Simulation summary

r2SCAN+U gives CrTi₂O₆ [C2/m] a calculated density of 4.78 g/cm3 and an E_hull (compound itself excluded from the hull) of 131 meV atom⁻¹.

r2SCAN with HSE06 band edges predicts that Ni_{V} in Ag₂VO₂(AsO₄) [P1̄] (in the growth that favours it most) has a formation energy E_f of the defect with charge -1 for a Fermi level at the top of the valence band of 4.57 eV, a formation energy E_f of the defect with charge -2 for a Fermi level at the top of the valence band of 6.27 eV and a formation energy E_f of the defect with charge -3 for a Fermi level at the top of the valence band of 8.36 eV.

r2SCAN gives Ca₃Ir(CN)₃ [P6₃/m] (at 300 K) a third-order force as a percentage of the second-order force for classical thermal displacements of 17, a percentage contribution of four-phonon processes to the scattering of heat-carrying phonons of 19 and a coherence contribution to lattice thermal conductivity in percent of 11.

rev-vdW-DF2 predicts that TaSe₂ [R3̄m] has an atomic volume of 22.3 Å^3/atom. In the lab, TaSe2 (P63/mmc) shows a volume of 21.75 Å³/atom (diffraction).

rVV10 predicts that SnPt₂S₄Se₂ [P3m1] has an atomic volume of 21.5 Å^3/atom.

SCAN+rVV10 gives Ga₂AlIn₂Sb₅ [R3m] an E_f of -0.13 eV per atom.

DD-RSH-CAM gives O3-NaScO2 [R-3m] a calculated lowest direct band-gap energy E_dir of 8.167 eV and a median optical transition energy of 12.11 eV.

r2SCAN gives CaZn [Pm3̄m] an atomic volume of 24.4 Å^3/atom.

r2SCAN gives amorphous SiO₂/HfO₂ with a mixed-oxide dipole layer (50% Lu, 50% Nd) (remark: a learned potential made the glass) a threshold voltage shift ΔVth of -0.295 V, an extra thickness of 2.56 Å and an excess energy per cation over the crystalline oxide of -0.169 eV.

evGW0@r2SCAN predicts that Bi₃SbSe₂Te₄ [Pm] (-1% biaxial strain in the (010) plane) has a calculated bandgap energy of 0.45 eV.

HSE06 gives Li₃PaI₂Cl₆ [C2/m] a calculated minimum direct band gap of 2.15 eV, a calculated energy gap including spin-orbit interaction of 1.79 eV and a calculated minimum direct band gap with spin-orbit coupling of 1.79 eV.

r2SCAN gives MoMn3Pd12 [P4/mmm] an atomic volume of 14.9 Å^3/atom.

r2SCAN predicts that the 121Sb nuclear gamma resonance (NGR) spectrum of SrRh₃Sb₂ [C2/m] has a site-averaged isomer shift δIS (rel. to InSb) of 1.90 mm/s.

PET-OMat-S (machine-learned potential) predicts that Mn₂RuZnC [P4/mmm] (remark: not the ground state) has a bulk modulus B of 122 GPa.

r2SCAN+rVV10 gives Fm-3m PbTe(110) on P4/nmm SmSF(001) a W_sep of 0.40 J/m^2, a shortest distance across the interface of 3.03 Å and an interfacial dipole energy of -0.27 eV.

HSE06+D3(BJ) gives SbAs₃O₄F₄ [P1] a calculated lowest direct band-gap energy E_dir of 5.465 eV.

r2SCAN + spin-orbit coupling predicts that Cu₂MgGeSe₄ [I4̄2m] (remark: The undoped crystal's own electrons and holes change the coefficient by 10 μV/K or more up to 10¹⁸ per cm³ at 600 K and up to 10¹⁹ at 900 K, and the second set's often at heavier doping and lower temperature too. Those values, of which some even have their sign reversed, hang on the gap, and on giving electrons and holes the same relaxation time. r2SCAN usually makes a gap too narrow. HSE06 gives these bands a gap of 1.15 eV) has a σaa/τ at zero doping and T = 300 K of 0.00032 ×10¹⁸ per Ω m s, a σaa/τ at zero doping and T = 600 K of 0.061 ×10¹⁸ per Ω m s, a σaa/τ at zero doping and T = 900 K of 0.44 ×10¹⁸ per Ω m s, an intrinsic c-axis conductivity per unit relaxation time (σc/τ) at T = 300 K of 0.00035 ×10¹⁸ per Ω m s, an intrinsic c-axis conductivity per unit relaxation time (σc/τ) at T = 600 K of 0.066 ×10¹⁸ per Ω m s and an intrinsic c-axis conductivity per unit relaxation time (σc/τ) at T = 900 K of 0.44 ×10¹⁸ per Ω m s.

PBEsol predicts that In₃Al₃Sb₂As₄ [P3m1] (-3% biaxial strain in the (11-20) plane, other dimensions held) has a lowest zone-centre optic mode frequency (negative when imaginary) of 25.87 cm-1.

r2SCAN+U predicts that TbNi(SO₄)(OH)₃ [Pnma] has a ratio of bulk to shear moduli (K/G) of 1.93, a vl of 5.50 km/s, a transverse elastic wave velocity vt of 3.04 km/s, an average sound velocity of 3.39 km/s, a Debye temperature θD of 468 K and a κ_min of 1.4 W m⁻¹ K⁻¹.

r2SCAN gives a ZrSi₂/6H-SiC(0001) Schottky junction a γ_int of 1.69 J/m^2.

r2SCAN gives Sr₅Ga₆O₁₄ [P2₁/c] an E_f of -2.56 eV per atom.

r2SCAN+rVV10 gives C₁₀H₁₄Cl₄CoN₄ [C2/c] an occupation n_3d per Co atom of 7.3, a band center ε_3d − E_VBM of occupied Co states of -2.08 eV, an occupation n_2p per C atom of 2.5, a band center ε_2p − E_VBM of occupied C states of -5.57 eV, an occupation n_2p per N atom of 3.4 and a band center ε_2p − E_VBM of occupied N states of -6.40 eV.

r2SCAN+U+rVV10 gives TlFeI₃ [Pnma] a ratio of bulk to shear moduli (K/G) of 1.95, a vl of 2.52 km/s, a transverse elastic wave velocity vt of 1.39 km/s, an average sound velocity of 1.55 km/s, a Debye temperature θD of 143 K and a κ_min of 0.28 W m⁻¹ K⁻¹.

HSE06 predicts that Ni₈N (111) [Fm3̄m] (16.4 Å film) (remark: doubtful: the cells may be in different spin or electronic states, so their differences needn't come from the stated change) has an E_vac − EF of 4.67 eV.

r2SCAN gives K₂Pb(OH)₆ [R3̄] (remark: without LO-TO splitting) a top zone-centre optical mode of 3468 cm-1.

r2SCAN predicts that Y₅SbP₄ [R3̄m] has an ωp (E ∥ a) of 2.6 eV and a plasma energy along the c axis of 1.2 eV.

r2SCAN gives Al₃BC [P6₃cm] a magnetization M of 0.00 Bohr magnetons per atom.

r2SCAN predicts that HfTa₆Mo₂ [C2/m] has a stiffness coefficient c44 of 57.5 GPa, a stiffness coefficient c55 of 77.6 GPa, a stiffness coefficient c66 of 71.8 GPa, a stiffness coefficient c15 of -1.6 GPa, a stiffness coefficient c25 of 0.2 GPa and a stiffness coefficient c35 of -5.3 GPa.

r2SCAN+D3(BJ) predicts that Hf₂ZrSnS₈ [P1] (P1 order) has a calculated density of 5.033 g/cm3, a ⟨dNN⟩ of 2.534 Å, a length of lattice vector a of 6.954 Å, a unit cell dimension b of 7.279 Å and a lattice parameter c of 11.29 Å.

PET-MAD-S 1.6 (machine-learned potential) gives K₂GeCl₆ [I4/m] (+1.5% shear strain between [100] and [001]) a strain energy Es of 0.154 meV atom⁻¹ and a τ of 0.170 GPa.

r2SCAN predicts that V₂Ni₉Zn [P4/mmm] has a bulk modulus B of 224 GPa.

r2SCAN gives Zr₁₀BSb₆ [P3̄1m] a stiffness coefficient c11 of 229 GPa, a stiffness coefficient c12 of 94.2 GPa, a stiffness coefficient c13 of 61.0 GPa, a stiffness coefficient c33 of 211 GPa, a stiffness coefficient c44 of 55.9 GPa and a stiffness coefficient c15 of 18.1 GPa.